* beta-brass (CuZn) in Pm-3m: r2SCAN+D3 rigidity modulus μ of the isotropic aggregate 43.8 GPa, Young's modulus (isotropic average) 119 GPa, isotropic Poisson's ratio 0.363, C11 158 GPa, C12 140 GPa, C13 140 GPa; vs observed: shear modulus = 36.9 GPa (298 K, Hill average of single-crystal elastic constants, ultrasonic), Poisson's ratio = 0.356 (298 K, adiabatic, Hill average of single-crystal elastic constants, ultrasonic), C11 = 129.1 GPa (bcc, single crystal, ordered), C12 = 109.7 GPa (experiment); CuZn (bcc): Young's modulus = 98.067 GPa (polycrystal)
* CaTiSiO5 in C2/c, O vacancy, site 4e at 0 0.07 0.25: r2SCAN with HSE06 band edges (remark: further charges may be stable) zero-phonon line (ZPL) for hole capture at q = +1 3.82 eV, lattice relaxation energy for hole capture by the +1 charge state 1.01 eV, average vibrational quantum for hole capture by a center of charge +1 94 meV, lower limit on the Huang–Rhys factor for hole capture by a center of charge +1 10.8, ΔE_b (classical, nonradiative hole capture, q = +1) 1.94 eV, emission peak energy for radiative hole capture in charge state +1 2.81 eV